First-principles data

DFT-r2SCAN run on Ag2OF2 (space group I-4m2, tetragonal) finished: computed electronic band gap = 0.00 eV
DD-r2SCANH with spin-orbit coupling run on ZnGaAlO4 (space group Imma, orthorhombic) finished: computed electronic band gap = 6.59 eV
DFT-HSE06 run on Tl2Zr(BO3)2 (space group R-3m, rhombohedral) finished: computed electronic band gap = 4.78 eV
DFT-HSE06 run on Sr6MnIn(BO3)6 (space group P-1, triclinic) finished: computed electronic band gap = 3.02 eV
DFT-HSE06 run on MgMoAu2 (space group P4/mmm, tetragonal) finished: computed electronic band gap = 0.00 eV
DFT-HSE06 run on MnSi(BO3)2 (space group R-3, rhombohedral) finished: computed electronic band gap = 6.29 eV
DFT-HSE06 run on Nb2Ti2CN3 (space group P2/m, monoclinic), lattice parameters set to Nb2Mo2CN3 values finished: computed electronic band gap = 0.00 eV
DFT-r2SCAN run on Zr4Ir3Pt (space group Pm, monoclinic) finished: computed electronic band gap = 0.00 eV
DFT-HSE06 run on LiCrS2 (space group P-3m1) finished: computed electronic band gap = 2.48 eV
SCAN run on TiMoPtNi (space group Pmmm), on the lattice of VMoPtNi finished: computed electronic band gap = 0.00 eV
DFT-HSE06 run on zircon ScVO4 (110), 7.2 Å thin film finished: computed electronic band gap = 4.03 eV [measured: bulk ScVO4 (I41/amd): optical gap 3.49 eV (77 K, lowest band of the luminescence excitation spectrum)]
DFT-r2SCAN run on Mo4Zn5Ga5 (space group Cmmm, orthorhombic) finished: computed electronic band gap = 0.00 eV
WC run on AgAu2Pb (space group Cmc2_1, orthorhombic), lattice parameters set to AgAu2Sn values finished: computed electronic band gap = 0.00 eV
DFT-HSE06 run on SnHg3SeTe3 (space group R3m) finished: computed electronic band gap = 0.00 eV
DFT-HSE06 run on BaIn4Te7 (space group Pmn21) finished: computed electronic band gap = 1.57 eV
G0W0 from r2SCAN run on CsYCdSe3 (space group Cmcm, orthorhombic), structure from r2SCAN with the rVV10 vdW correction finished: computed electronic band gap = 3.74 eV [measured: optical gap 2.54 eV (for light along the 11.1 Å axis, at an unstated temperature, by optical absorption, on a single crystal)]
DFT-HSE06 run on Ba3ZrF10 (space group Cmcm, orthorhombic) finished: computed electronic band gap = 8.28 eV
DFT-HSE06 run on TlPb2BrCl4 (space group C2/m) finished: computed electronic band gap = 3.69 eV
r2SCAN+U run on YPtGaO5 (space group Pbam) finished: computed electronic band gap = 2.24 eV
rVV10 run on C24H16 (space group P2_1, monoclinic), under 8 GPa pressure finished: computed electronic band gap = 0.25 eV [measured: C24H16 (P21): optical gap 2.21 eV (film, UV-vis absorption onset)]
DFT-r2SCAN run on MgPd5P2 (space group Immm, orthorhombic) finished: computed electronic band gap = 0.00 eV
DFT-r2SCAN run on Cs3OsH7 (space group Fmm2) finished: computed electronic band gap = 2.52 eV
an optimally tuned hybrid with spin-orbit coupling run on CuPS3 (space group P4_2/mnm, tetragonal) finished: computed electronic band gap = 2.47 eV [measured: band gap 2.2 eV (298 K, UV-vis diffuse reflectance)]
DFT-HSE06 run on RbCu2Br3 (space group Cmcm, orthorhombic) finished: computed electronic band gap = 3.40 eV